Computed values

1. F5RhZn in C2/c, #15: hybrid DFT (HSE06) electronic contribution to the dielectric constant 2.77, RI 1.66, n_max − n_min 0.027, normal-incidence reflectance below the band gap 0.062, clamped-ion polarisability 7.77 Å³ per formula unit
2. C8H2Mn2O6 in R-3, #148: hybrid DFT (HSE06) electronic contribution to the dielectric constant 1.94, RI 1.39, n_max − n_min 0.084, normal-incidence reflectance below the band gap 0.027, clamped-ion polarisability 26.4 Å³ per formula unit
3. tungsten(IV) sulfide in P-6m2, #187: r²SCAN and r²SCAN+rVV10 electronic contribution to the dielectric constant 9.35, ε_ion 0.01, RI 3.06, n_max − n_min 1.484, normal-incidence reflectance below the band gap 0.257, clamped-ion polarisability 10.4 Å³ per formula unit; vs experimental value: WS2 (3R, R3m): electronic permittivity = 19 (in the basal plane, 298 K, derived from reflectance at 0.83 um); WS2 (P63/mmc): refractive index = 3.75 (at 1550 nm, in the basal plane, spectroscopic ellipsometry), size of the birefringence = 1.31 (roughly, optically negative, for light of 1,550 nm, by spectroscopic ellipsometry, on exfoliated multilayer flakes)
4. Ho2O11Te4 in C2/c, #15: DFT (r2SCAN) electronic contribution to the dielectric constant 4.42, ε_ion 17.9, RI 2.10, n_max − n_min 0.285, normal-incidence reflectance below the band gap 0.126, clamped-ion polarisability 31.0 Å³ per formula unit
5. AgF3Pd in P21/m, #11: hybrid DFT (HSE06) electronic contribution to the dielectric constant 3.53, RI 1.88, n_max − n_min 0.148, normal-incidence reflectance below the band gap 0.093, clamped-ion polarisability 7.69 Å³ per formula unit
6. rubidium tetratitanate in C2/m, #12: hybrid DFT (HSE06) electronic contribution to the dielectric constant 3.82, RI 1.95, n_max − n_min 0.230, normal-incidence reflectance below the band gap 0.104, clamped-ion polarisability 24.2 Å³ per formula unit
7. Cl3CrRb in P-1, #2: r²SCAN+U+rVV10 and HSE06 electronic contribution to the dielectric constant 2.87, ε_ion 3.93, RI 1.69, n_max − n_min 0.084, normal-incidence reflectance below the band gap 0.066, clamped-ion polarisability 11.9 Å³ per formula unit
8. lithium zinc orthogermanate in Pc, #7: hybrid DFT (HSE06) electronic contribution to the dielectric constant 2.95, lowest optical phonon frequency at Γ 120 cm^-1, highest phonon frequency at Γ with the non-analytical term correction 826 cm^-1
9. CrLiO4Rb in P31c, #159: DFT (r2SCAN) electronic contribution to the dielectric constant 2.69, ε_ion 3.00, RI 1.64, n_max − n_min 0.010, normal-incidence reflectance below the band gap 0.059, clamped-ion polarisability 9.85 Å³ per formula unit
10. Ca7O39Si16 in P-3, #147: DFT (r2SCAN) electronic contribution to the dielectric constant 2.26, lowest optical phonon frequency at Γ 58 cm^-1, highest phonon frequency at Γ with the non-analytical term correction 1250 cm^-1
11. Ge3O8Zn2 in P4332, #212: hybrid DFT (HSE06) electronic contribution to the dielectric constant 3.50, RI 1.87, n_max − n_min 0.000, normal-incidence reflectance below the band gap 0.092, clamped-ion polarisability 15.1 Å³ per formula unit
12. gadolinium oxyselenide in P-3m1, #164: r²SCAN and HSE06 electronic contribution to the dielectric constant 5.05, ε_ion 9.03, RI 2.25, n_max − n_min 0.006, normal-incidence reflectance below the band gap 0.148, clamped-ion polarisability 12.4 Å³ per formula unit